Computed values

compound; space group; system; theory; result; experiment
Sc3Mn3Al7Si5; P63/mmc; -; DFT (r2SCAN); ρλ along the worst axis 91.6 ×10⁻¹⁶ Ω m²; -
Li2YInBr6; R3; -; r2SCAN+rVV10; "formation energy relative to the convex hull 42 meV atom⁻¹; cohesive energy 3.57 eV atom⁻¹; mass per unit volume 4.04 g/cm^3"; -
AlGe5Ni3Zn(121) surface; Immm, no. 71; non-spin-polarized; DFT (r2SCAN); E_vac − EF 4.5 eV; -
PtV7(100) surface; I4/mmm, no. 139; d_slab = 8.4 Å; TASK; calculated energy band gap 0.0 eV; -
H-BLaO3; P2_1/m, no. 11; Cl-on-O substitution, Wyckoff 2e, fractional coordinates (0.83, 0.25, 0.88), defect formation energy minimized over allowed chemical potentials; r2SCAN with HSE06 band edges; "E_form at the VBM (q = +1) -1.12 eV; E_form at the VBM (q = 0) 3.27 eV; E_form at the VBM (q = -1) 7.84 eV"; -
BiGaMg2O6; R3, no. 146; carriers: electrons; PBEsol, with HSE06's band energies; "electron mobility along the highest-mobility axis (full matrix elements) 190 cm2/V·s; electron mobility perpendicular to the c axis in a tetragonal, trigonal or hexagonal crystal 190 cm2/V·s; μe ∥ c in a uniaxial crystal 160 cm2/V·s; electron weighted mobility μw (mobility × DOS mass^(3/2)) 44 cm2/V·s; electron transport relaxation time τe 42 fs; absolute value of the Seebeck coefficient S at n = 10¹⁸ cm⁻³ (n-type, same model) 320 uV/K"; -
SrSiO3; P212121; -; DFT (r2SCAN); average volume per atom 14 Å³ per atom; SrSiO3 (C2/c): volume 14.87 Å³/atom (293 K, diffraction)
Ba2Ga7Sn; C222, no. 21; Cu-on-Ga substitution (site 3 of 5), site fraction 1/21; DFT (r2SCAN); D(E) averaged from about 0.4 eV below to about 0.4 eV above EF 0.250 states/eV per atom; -
Ni2FeAsO6; R3; at 300 K; r2SCAN+U; "frequency at which the normalised accumulated lattice thermal conductivity for 100 nm crystallites reaches 50% 116 cm⁻¹; frequency at which the normalised accumulated lattice thermal conductivity for 100 nm crystallites reaches 90% 227 cm⁻¹"; -
C20H22B2N2O14; P-1, no. 2; -; r2SCAN+rVV10; mh* along a 1.1 mₑ; -
CeK3La3S8; R-3m, no. 166; -; r2SCAN+rVV10; "modulus of the lanthanum nuclear quadrupole coupling e²Qq/h 38.7 MHz; highest NQR transition frequency for La 8.24 MHz; Ce-site Vzz 8.28 ×10²¹ V/m²; EFG asymmetry (Ce) 0.00"; -
MnPt6Ta(112) surface; P4/mmm, no. 123; -; DFT (r2SCAN); surface energy 2.0 J m-2; -
zinc-blende CdSe; F-43m; -; HSE06+D3; "calculated smallest direct band-gap energy Eg,dir 1.58 eV; bandgap calculated with spin–orbit coupling (SOC) 1.45 eV; mass per unit volume 5.73 g/cm^3; energy above the lowest-energy combination of other phases -348 meV atom⁻¹"; band gap 1.7 eV (zincblende, 300 K), density 5.74 g/cm³ (zincblende, 300 K)
P3221 SiO2(10-10) on R-3m KHoS2(10-14); -; -; r2SCAN+rVV10; smallest cross-interface atomic separation 2.11 Å; -
Ge3HfMg2O10; Cm, no. 8; -; MACE-MPA-0 (machine-learned potential); incompressibility 146 GPa; -
Br5HgSnTl; C2/c, no. 15; -; r2SCAN+rVV10; "formation energy relative to the convex hull 85 meV atom⁻¹; cohesive energy 2.45 eV atom⁻¹; mass per unit volume 5.44 g/cm^3; E_form (SOC) -0.671 eV atom⁻¹"; -